Values from experiment

- Pb2Rh (CuAl2 type (C16), I4/mcm, 12 atoms per cell): unit cell volume (experimental) 258.7 Å³
- BaNa2Al4Si4O16 (Iba2, Z = 4, diffraction): unit cell volume (experimental) 1422 Å³
- CH6O5N8 (P21/m, Z = 2, 100 K, diffraction): unit cell volume (experimental) 397.8 Å³
- RbVOF3 (Pbam, Z = 4, 93 K, diffraction): unit cell volume (experimental) 380.7 Å³
- YbRu2 (MgZn2 type (C14), P63/mmc, 12 atoms per cell): unit cell volume (experimental) 206.8 Å³
- CeNi10P4 (Pnma, 60 atoms per cell, 293 K, diffraction): unit cell volume (experimental) 750.1 Å³
- Zn3Pb3TeP2O14 (kuksite, trigonal, P321, 23 atoms per cell): unit cell volume (experimental) 317.4 Å³
- Y3Ga3Cr2O12 (garnet, Ia-3d, Z = 8): unit cell volume (experimental) 1848 Å³
- CsB3O5 (P212121, Z = 4, diffraction): unit cell volume (experimental) 480.6 Å³
- Cu2FeGeS4 (briartite, stannite type, I-42m, 16 atoms per cell): unit cell volume (experimental) 298.6 Å³
- LaSi2 (β, α-ThSi2 type, I41/amd, 12 atoms per cell): unit cell volume (experimental) 256.4 Å³
- Rh2CoSb (I4/mmm, Z = 2): unit cell volume (experimental) 115.6 Å³
- PrCrO3 (Pnma, 20 atoms per cell, powder, X-ray diffraction): unit cell volume (experimental) 230.4 Å³
- BaCr10O15 (Cmce, Z = 4, diffraction): unit cell volume (experimental) 1093 Å³
- BaHoFe2O5 (Pmmm, Z = 1, diffraction): unit cell volume (experimental) 117.1 Å³
- TaCu3Se4 (P-43m, Z = 1, powder): unit cell volume (experimental) 181.7 Å³
- CuBH4ClO4 (P4/n, Z = 2, diffraction): unit cell volume (experimental) 212.8 Å³
- Rb5Li6B11O22 (C2, Z = 2, 153 K, diffraction): unit cell volume (experimental) 1086 Å³
- CaV3O7 (Pnma, 44 atoms per cell, 237 K, diffraction): unit cell volume (experimental) 572.5 Å³
- C2H5O2N (P212121, Z = 8, diffraction): unit cell volume (experimental) 649 Å³
- SrMn3P3O12 (Imma, Z = 4, 296 K, diffraction): unit cell volume (experimental) 942.3 Å³
- Pr2SnS5 (Pbam, 16 atoms per cell, powder X-ray diffraction): unit cell volume (experimental) 344.7 Å³
- NH4H2AsO4 (I-42d, Z = 4): unit cell volume (experimental) 457.4 Å³
- Ba2UFeO6 (Fm-3m, 40 atoms per cell, diffraction): unit cell volume (experimental) 584.5 Å³